DFT results

| Crystal | Symmetry | System | Theory | Mean atomic volume [Å³ per atom] | measured |
|---|---|---|---|---|---|
| zincblende indium monophosphide | #216 | - | Vashishta (force field) | 25.3 | volume = 25.03 Å³/atom (diffraction) |
| aluminium trifluoride | #191 | - | r2SCAN meta-GGA | 12.6 | AlF3 (R-3c): volume = 10.92 Å³/atom (diffraction) |
| zincblende beryllium selenide | #216 | -1.5% axial strain in the [111] direction | r2SCAN meta-GGA | 17.1 | - |
| Zn3AsBr3 | Pm | - | r²SCAN+rVV10 | 26.7 | - |
| barium monosilicide | #63 | - | r2SCAN meta-GGA | 31.6 | volume = 30.97 Å³/atom (diffraction) |
| α-NaFeO2-type potassium bismuth disulfide | - | - | r2SCAN meta-GGA | 27.2 | volume = 27.18 Å³/atom (293 K, diffraction) |
| TaW₇ | #229 | - | EAM (force field) | 16.1 | - |
| Cu₂IrNb | #123 | - | DFT-LDA | 13.3 | - |